Sr3MgNb2O9 in P-3m1, #164 | DFT (r2SCAN) | hole mass (in the ab plane): 1.9 m_e | hole mass (along c): 1.9 m_e
Ba2CuO2F in R-3m, #166 | r2SCAN+D3(BJ)-ATM | calculated smallest direct gap: 2.532 eV
NiSnP in F-43m, #216 | DFT (PBEsol) | lowest optical phonon at the zone centre (negative if imaginary): 144.6 cm⁻¹
BaIn2O4 in P21/m, +1.6% biaxial strain in the (100) plane, other dimensions held | TPSSh | calculated smallest direct gap: 3.149 eV [expt.: unstrained BaIn2O4 (monoclinic, P21/c): band gap = 2.8 eV (powder, diffuse reflectance)]
TiNbMoCu in Pmmm, +1% biaxial strain in the (001) plane | DFT (r2SCAN) | volume: 15.7 Å³ per atom
Sr2In2O5 in C2/m, interstitial O, in the growth that favours it most | r2SCAN with HSE06 band edges | formation energy with Fermi level at valence band top (charge +1): 1.33 eV | formation energy with Fermi level at valence band top (charge 0): 1.97 eV | formation energy with Fermi level at valence band top (charge -1): 4.04 eV | formation energy with Fermi level at valence band top (charge -2): 6.29 eV
Ga2AlP3(010) slab in Cc, #9, slab thickness = 11.6 Å | DFT (PBEsol) | surface energy: 0.97 J/m²
Ba3Al(BO3)3 in R-3, #148, neodymium incorporated on the barium sublattice (Nd_{Ba}) | r2SCAN with HSE06 band edges | unpaired electrons outside 4f shells (charge +1): 0.00 | unpaired electrons outside 4f shells (charge 0): 1 | unpaired electrons outside 4f shells (charge -1): 0.00
TiSbSe4 in C2/m, #12 | r2SCAN+rVV10 | volume: 24.8 Å³ per atom
Cd3Hg3Se5Te in P3m1 | AM05 | formation energy: -0.38 eV per atom
U4Os7Ge6 in Im-3m | DFT (r2SCAN) | states at the Fermi level per eV per atom of its element (U 6d): 0.43 | states at the Fermi level per eV per atom of its element (U 5f): 2.63 | states at the Fermi level per eV per atom of its element (Os 5d): 0.62 | states at the Fermi level per eV per atom of its element (Ge 4s): 0.011 | states at the Fermi level per eV per atom of its element (Ge 4p): 0.18
Sr4CoTaO8 in Cmmm, #65 | r2SCAN+U | highest phonon frequency: 867 cm-1 | mean phonon frequency: 315 cm-1 | Debye temperature of the mean phonon frequency: 604 K | widest phonon gap: 35 cm-1 | zero point energy: 58.5 meV/atom | isochoric specific heat at 298 K: 0.392 J/(g K)